DFT results

NaGdMgWO6 [P21], at 300 K by r2SCAN -> frequency below which heat is carried (50%) 52 cm-1, frequency below which heat is carried (90%) 118 cm-1
Ga5Sn4 [I4/mmm] by r2SCAN -> interband ε2 (3 eV) 7.1, interband ε2 (5 eV) 1.4
GaTaO4 [Cmmm] by TASK -> computed smallest direct gap 3.186 eV
cubic Y2O3 [Ia-3], Ge on Y's site next to interstitial O by HSE06 -> binding energy (positive if they attract) (Ge_Y(+1) + O_i(+1) → Ge_Y–O_i(+2)) 0.38 eV, binding energy (positive if they attract) (Ge_Y(+1) + O_i(0) → Ge_Y–O_i(+1)) 0.50 eV, binding energy (positive if they attract) (Ge_Y(-1) + O_i(-2) → Ge_Y–O_i(-3)) -0.21 eV
Ca2Pd4Sb3As [P-4m2] by r2SCAN -> resistivity times mean free path along worst axis 28.1 ×10⁻¹⁶ Ω m²
C9H17B10NO [P-1] by r2SCAN+rVV10 -> electrons per atom (filled shells, O 2p) 4.6, band centre from the valence band top (filled shells, O 2p) -3.34 eV, electrons per atom (filled shells, N 2p) 3.7, band centre from the valence band top (filled shells, N 2p) -6.22 eV
Rb2MgZnF6 [P4/mmm] by r2SCAN -> energy above hull 1 meV/atom, cohesive energy 4.17 eV/atom, density 4.57 g/cm³
BaLa2O4 [Cmcm] by r2SCAN -> highest polar longitudinal frequency 524 cm-1
VWSb [I4/mmm] by r2SCAN+rVV10 -> states at the Fermi level per eV per atom of its element (V 3d) 0.74, states at the Fermi level per eV per atom of its element (W 5d) 0.21, states at the Fermi level per eV per atom of its element (Sb 5s) 0.041, states at the Fermi level per eV per atom of its element (Sb 5p) 0.12
NiMnO2(OH) [Cmc21] by r2SCAN+U -> mean Bader basin volume (Ni) 8.6 Å³, mean Bader basin volume (Mn) 8.9 Å³, mean Bader basin volume (O) 12.1 Å³, mean Bader basin volume (H) 1.4 Å³
Na5TlSn3 [P21/c] by r2SCAN -> energy above hull 0.0 meV/atom, cohesive energy 2.17 eV/atom, density 4.12 g/cm³, formation energy with spin-orbit coupling -0.261 eV/atom
Ba2Pd4In3Sb [P-4m2] by r2SCAN -> field gradient Vzz (Ba) 0.74 ×10²¹ V/m², field gradient's asymmetry (Ba) 0.03, quadrupole coupling size (Ba) 4.23 MHz, highest NQR line (Ba) 2.11 MHz, field gradient Vzz (Sb) -14.4 ×10²¹ V/m², field gradient's asymmetry (Sb) 0.00
spinel ZnGa2O4 [Fd-3m] by DSH -> computed widest gap near the Fermi level 5.527 eV, computed gap between filled and empty levels 5.527 eV
transjordanite (Ni2P) by PBEsol -> lattice constant a 5.802 Å, lattice constant c 3.321 Å [expt.: a = 5.893, c = 3.402 Å (powder X-ray diffraction)]
BiRhF6 [R-3] by SevenNet-0 (machine-learned potential) -> energy of formation -1.94 eV per atom
K2La2O(BO3)2 [P21/c] by r2SCAN -> energy above hull 0.0 meV/atom, cohesive energy 6.22 eV/atom, density 4.41 g/cm³
PH4I [P4/nmm] by r2SCAN shifted to the HSE06 gap with spin–orbit coupling -> refractive index at long wavelengths 2.04, electronic permittivity 4.14, refractive index at 589 nm 2.11, birefringence at long wavelengths 0.035, birefringence at 589 nm 0.040, Abbe number 19
CO2 [Pbcn], -1.5% (100) biaxial strain by r2SCAN+D3(BJ) -> mean electron mass 0.71 electron masses
ZnGa2Se2S2 [P1] by r2SCAN -> nearest neighbours (Ga–S) 2.29 Å, nearest neighbours (Zn–S) 2.34 Å, nearest neighbours (Ga–Se) 2.41 Å
Ca3Mg3Ga8 [Immm] by r2SCAN -> states at the Fermi level per eV per atom of its element (Ca 3d) 0.28, states at the Fermi level per eV per atom of its element (Ga 4s) 0.048, states at the Fermi level per eV per atom of its element (Ga 4p) 0.28
CoPd2Al3 [P4/mmm], Co-site Ru, 1 in every 4 substituted by r2SCAN -> lattice constant a 2.930 Å, lattice constant c 9.391 Å, mean distance from the doped site to its 8 nearest neighbours 2.526 Å, change in volume per atom 1.037 %
Ta2Mn3Be [R-3m] by OFR2 -> energy of formation -0.25 eV per atom
MnIrSi [P-62m] by r2SCAN -> mean Bader charge (Mn) 0.92 e, mean Bader charge (Ir) -1.62 e, mean Bader charge (Si) 0.70 e
Rb2Zn2Te2S [C2/m] by r2SCAN+rVV10 shifted to the HSE06 gap -> refractive index at 589 nm (nearly perpendicular to the ab plane) 2.40, refractive index at 589 nm (at 9° from a) 2.43, refractive index at 589 nm (along b) 2.59
Pr2Fe2O3S2 [I4/mmm] by r2SCAN (remark: without LO-TO splitting) -> top optical phonon 492 cm⁻¹
FeAlO4 [I41md] by HSE06 -> sizes of the largest moments within atomic spheres (Fe) 2.58 μB
LiGeNbO5 [Pnma], conduction-band electrons by r2SCAN with spin–orbit coupling -> Seebeck coefficient at 600 K (doping 1e+18 per cm³) -777 μV/K, Seebeck coefficient at 600 K (doping 1e+19 per cm³) -578 μV/K, Seebeck coefficient at 600 K (doping 1e+20 per cm³) -381 μV/K, Seebeck coefficient at 600 K (doping 1e+21 per cm³) -191 μV/K
Ni2Cu2Al [I4/mmm], +2% (001) biaxial strain by r2SCAN -> volume 11.4 Å³ per atom
double perovskite Sr2AlTaO6 by r2SCAN+rVV10 -> volume 11.7 Å³ per atom
BaPt6Sb4 [I-42m] by r2SCAN -> nearest neighbours (Pt–Sb) 2.58 Å, nearest neighbours (Pt–Pt) 2.86 Å, nearest neighbours (Ba–Sb) 3.31 Å
DyCu2Si2 [I4/mmm] by r2SCAN -> interband ε2 (0.5 eV) 20, interband ε2 (0.75 eV) 19, interband ε2 (1 eV) 17, interband ε2 (1.25 eV) 16, interband ε2 (1.5 eV) 20, interband ε2 (2 eV) 18
Ba8As5H [I-4] by derived from diffusion Monte Carlo on cohesion (with LDA's fixed nodes) and from the RPA on formation and cohesion (on r2SCAN's orbitals) -> shortfall of the RPA's cohesive energy 0.07 eV per atom